Calculated properties

BEEF-vdW gives dihafnium silicide (I4/mcm) (+1.2% biaxial strain parallel to (001)) a lowest optical phonon frequency at Γ (imaginary shown as negative) of 106.5 cm-1.
hybrid DFT (HSE06) predicts that HfNbTa2Ge2 (Cmcm) (at 2.5 GPa) has a calculated energy gap of 0.0 eV.
DD-RSH-CAM gives a vacancy on the Li sublattice in alpha-spodumene (AlLiSi2O6) (remark: further charges may be stable) a (0/-1) charge transition level above the VBM of 2.61 eV and a (0/-1) charge transition level below the CBM of 7.36 eV.
r²SCAN+rVV10 predicts that amorphous Ge6Sb6Te88 (remark: a learned potential made the glass; this method failed its lab check; its conductivities tend to be low) has a thermal conductivity (Allen-Feldman, 600 K) of 0.142 W/m-K.
r²SCAN+rVV10 with HSE06 band edges predicts that rhombohedral BaGeF6(10-10) on cubic Bi4Si3O12(100) has a VBO (BaGeF6 relative to Bi4Si3O12) of -2.78 eV and a CBO (BaGeF6 relative to Bi4Si3O12) of 0.936 eV.
r²SCAN with HSE06 band edges gives a vacancy on the Sn sublattice in Sn2PtFeTa2 (I-42d) (at the allowed chemical potentials that minimize its formation energy) a formation energy in the 0 charge state with the Fermi level at the valence band maximum of 5.23 eV, a formation energy in the -1 charge state with the Fermi level at the valence band maximum of 5.56 eV, a formation energy in the -2 charge state with the Fermi level at the valence band maximum of 6.32 eV, a formation energy in the -3 charge state with the Fermi level at the valence band maximum of 7.18 eV and a formation energy in the -4 charge state with the Fermi level at the valence band maximum of 8.13 eV.
hybrid DFT (HSE06) predicts that HgAg5Cl12 (P-1) has a maximum absolute local magnetic moment on Ag (atomic-sphere integration) of 0.42 μ_B and a maximum absolute local magnetic moment on Cl (atomic-sphere integration) of 0.25 μ_B.
DFT (r2SCAN) gives the (001) surface of Li8Bi2PdO10 (C2/m) (ending in Li over O) an outward relaxation of surface Li atoms relative to the slab center of -0.12 angstrom.
r²SCAN+U predicts that Fe4MnSr5O10 (Fmmm) has a VB effective density of states at room temperature of 1.8e+20 cm^-3, a VB1–VB2 splitting in the spin channel of the VBM of 0.59 eV and a ΔE to VB top of opposite spin of 0.07 eV.
r²SCAN+rVV10 predicts that CaLaPS (R3m) (at 300 K) has a lattice thermal conductivity along the a axis within a single 100 nm grain of 5.5 W/m-K, a κL ∥ b (within one 100 nm grain) of 5.5 W/m-K and an intragrain lattice thermal conductivity along c for a grain size of 100 nm of 2.6 W/m-K.
DFT (r2SCAN) predicts that Ga2CoSc2 (C2/m) has a C11 of 151 GPa, a C12 of 66.1 GPa, a C13 of 58.4 GPa, a C22 of 114 GPa, a C23 of 91.2 GPa and a C33 of 138 GPa.
DFT (r2SCAN) gives Ti4Mo3Pd (Pmmm) a DOS at the Fermi level of 1.05 per eV per atom.
DFT (r2SCAN) gives La2NaSb3O11 (Pn-3) a formation enthalpy of -2.3 eV/atom.
DFT (r2SCAN) predicts that In2Zn2Ba (P4/nmm) has a number of electrons in occupied 5p states per In atom of 3.0 and a barycentre of the filled part of the In 5p band referenced to the Fermi energy of -2.14 eV.
SevenNet-0 (machine-learned potential) predicts that Al2Rh3Ba (P6/mmm) has a formation enthalpy of -0.8 eV/atom.
DFT (r2SCAN) gives PdCa3Ba (Pm-3m) a modulus of elasticity in shear of 11.6 GPa, a Young modulus of 30.1 GPa, a Poisson's ratio of 0.29, a D_calc of 3.09 g/cm3, a bulk modulus of 24.1 GPa and an elastic anisotropy (universal index) of 0.00.
r²SCAN+rVV10 predicts that titanium(IV) selenide (R-3m) (remark: has imaginary modes) has a frequency of the most unstable phonon mode of -62 cm-1.
r²SCAN+rVV10 with HSE06 band edges predicts that a native Al interstitial in AlInSb2 (P-4m2) (remark: further charges may be stable) has a (+1/0) charge transition level above the VBM of 1.25 eV and a (+1/0) charge transition level below the CBM of 0.01 eV.
r²SCAN+rVV10 gives melt-quenched amorphous Ge13As42Se45 (at.%) (remark: a learned potential made the glass; its conductivities tend to be high) an amorphous limit of thermal conductivity (Cahill–Pohl) at room temperature of 0.28 W/m-K, a high-T Cahill-Watson-Pohl minimum thermal conductivity of 0.28 W/m-K, a longitudinal wave velocity of 2.28 km s⁻¹ and a transverse sound velocity of 1.23 km s⁻¹.
r²SCAN+rVV10 gives C10H7ClN4 (P-1) a NN C–H separation of 1.08 angstrom, a NN C–N separation of 1.30 angstrom, a distance between nearest nitrogen atoms of 1.36 angstrom, a distance between nearest carbon atoms of 1.38 angstrom and a NN C–Cl separation of 1.82 angstrom.
DFT (PBEsol) predicts that Sr4S3Se (Pm-3m) has a calculated energy gap of 2.2 eV.
hybrid DFT (HSE06) gives VPt3 (Fmmm) a V/N of 15 A^3/atom. Measurements on VPt3 (Pm-3m) find a volume of 14.49 Å³/atom (diffraction).
r²SCAN+U shifted to the HSE06 gap predicts that MnRa2F6 (P-3m1) has an absorption threshold for vertical transitions at α = 1 μm⁻¹ of 6.48 eV, a calculated onset–gap separation (E_onset − E_gap) of 1.08 eV, an absorption threshold for vertical transitions at α = 10 μm⁻¹ of 8.83 eV, an optical absorption coefficient for vertical transitions at a wavelength of 589 nm of 0.00 per μm and a η_max of an ideal 0.5 μm thick solar cell (direct transitions only) of 0.0 %.
r²SCAN + SOC predicts that As2SeS2 (P21/c) (remark: The undoped crystal's own electrons and holes change the coefficient by 10 μV/K or more up to 10¹⁸ per cm³ at 900 K, and the second set's often at heavier doping and lower temperature too. Those values hang on the gap, and on giving electrons and holes the same relaxation time. r2SCAN usually makes a gap too narrow. HSE06 gives these bands a gap of 1.80 eV) has an intrinsic thermopower along the most conductive direction at 600 K of -697 μV/K and an intrinsic thermopower along the most conductive direction at 900 K of -514 μV/K.
DFT (LDA) gives ZrHf2O (Cc) a D_calc of 11.67 g/cm3, a formation energy with respect to competing phases of 4 meV atom⁻¹ and a N(EF) of 0.33 per eV per atom.
DFT (r2SCAN) predicts that InPt5Ni2La2 (P4/mbm) has a real part of the relative permittivity at 633 nm of 0.64 and an imaginary part of the dielectric function at 633 nm of 24.
r²SCAN+rVV10 gives Tl3PaPo4 (Cmmm) a number of electrons in occupied 6d states per Pa atom of 2.8, a band center ε_6d − E_VBM of occupied Pa states of -3.13 eV, a number of electrons in occupied 5f states per Pa atom of 1.6, a band center ε_5f − E_VBM of occupied Pa states of -1.28 eV, a number of electrons in occupied 6s states per Tl atom of 1.9 and a band center ε_6s − E_VBM of occupied Tl states of -5.37 eV.
r²SCAN+DMFT at 600 K with a fixed double counting, paramagnetic gives Co4Ni4Pd (Cmcm) an Eg (DMFT, paramagnetic) of 0.0 eV, a maximum root-mean-square z component of the instantaneous local moment in DMFT of 1.64 μ_B and a largest screened local moment along one axis from paramagnetic DMFT of 0.95 μ_B.
DFT (r2SCAN) gives ScHf2TiN4 (P2/m) a Fermi-level DOS including spin-orbit effects of 0.30 per eV per atom and a SOC-corrected cohesive energy of 6.97 eV/atom.
MACE-MPA-0 (machine-learned potential) predicts that Cd2SSe (I41/amd) has a formation enthalpy of -0.5 eV/atom.
DFT (r2SCAN) predicts that the (110) surface of HfZr5N3 (Cmmm) (ending in half a plane of N over Hf) has a mean in-plane tensile surface stress of 2.4 N/m.
DFT (r2SCAN) predicts that CuLi6B4O10 (P-1) (at 600 kelvin) has a lattice thermal conductivity along the a axis within a single 100 nm grain of 1.8 W/m-K, a κL ∥ b (within one 100 nm grain) of 2.0 W/m-K and an intragrain lattice thermal conductivity along c for a grain size of 100 nm of 2.2 W/m-K.